Within r2SCAN+U, FrNiFeF$_{6}$ (Imma, No. 74) is found to have a Curie Weiss temperature of -232 K.
In2Cr2TiS6 (C2/m) was studied in r²SCAN, where its Curie Weiss temperature equals 56 K.
Within r2SCAN+U, Na2NiCrF7 (Imma) is found to have a Curie Weiss temperature of -26 K. In experiments on it, the Curie-Weiss temperature is -35 K (weberite type).
V$_{4}$SnGeN$_{2}$ (P-6m2, No. 187) was studied in r²SCAN, where its Curie Weiss temperature equals -658 K.
EuCu$_{2}$Si$_{2}$ (I4/mmm, No. 139) was studied in r2SCAN+U, where its Curie Weiss temperature equals -40 K.
Within r2SCAN+U, FrFe(SO$_{4}$)$_{2}$ (P-3, No. 147) is found to have a Curie Weiss temperature of -27 K.
Within r²SCAN, Sr$_{2}$CdIrO$_{6}$ (P2$_{1}$/c, No. 14) is found to have a Curie Weiss temperature of -101 K.
W$_{2}$(PO$_{4}$)$_{3}$ (R-3, No. 148) was studied in r2SCAN+U, where its Curie Weiss temperature equals 8.9 K.
Within r²SCAN, Ca$_{2}$InIrO$_{6}$ (P2$_{1}$/c, No. 14) is found to have a Curie Weiss temperature of -65 K.
Within r2SCAN+U, Mg2HfVO6 (P1) is found to have a Curie Weiss temperature of 5.7 K.
Na2IrF6 (P42/mnm) was studied in r²SCAN, where its Curie Weiss temperature equals -0.37 K.
Within r2SCAN+U, nickel(II) metavanadate (P-1, No. 2) is found to have a Curie Weiss temperature of 11 K. Measurements on it find a Curie-Weiss temperature of 6.8 K (for Ni, from a Curie–Weiss fit, on a polycrystal).
Within r2SCAN+rVV10, C$_{22}$H$_{18}$CuLu$_{2}$N$_{2}$O$_{18}$ (P-1, No. 2) is found to have a Curie Weiss temperature of -0.34 K.
InCrBr6 (C2) was studied in r2SCAN+U+rVV10, where its Curie Weiss temperature equals -5.1 K.
Within r2SCAN+rVV10, LiGdTe$_{2}$ (R-3m, No. 166) is found to have a Curie Weiss temperature of -8.6 K.
Cs$_{2}$AgMoCl$_{6}$ (R-3m, No. 166) was studied in r2SCAN+U+rVV10, where its Curie Weiss temperature equals -4.3 K.
Mg$_{2}$TiTa$_{2}$O$_{8}$ (C2/c, No. 15) was studied in r2SCAN+U, where its Curie Weiss temperature equals -113 K.
Ca$_{2}$Cu(PO$_{4}$)$_{2}$ (P-1, No. 2) was studied in r2SCAN+U, where its Curie Weiss temperature equals 1.5 K.
MgMnF$_{5}$ (P-1, No. 2) was studied in r2SCAN+U, where its Curie Weiss temperature equals -42 K.
RbCo$_{2}$ScBr$_{8}$ (C2/m, No. 12) was studied in r2SCAN+U+rVV10, where its Curie Weiss temperature equals -4.1 K.
SrLa$_{12}$Co$_{6}$ (Im-3, No. 204) was studied in r²SCAN, where its Curie Weiss temperature equals 156 K.
Within r²SCAN, Rb$_{3}$NaIr$_{2}$O$_{8}$ (C2/m, No. 12) is found to have a Curie Weiss temperature of -20 K.
Cs$_{3}$GdV$_{2}$O$_{8}$ (P-3m1, No. 164) was studied in r²SCAN, where its Curie Weiss temperature equals -1.4 K.
CaCo$_{4}$(TeO$_{3}$)$_{4}$Cl$_{2}$ (C2/c, No. 15) was studied in r2SCAN+U+rVV10, where its Curie Weiss temperature equals -16 K.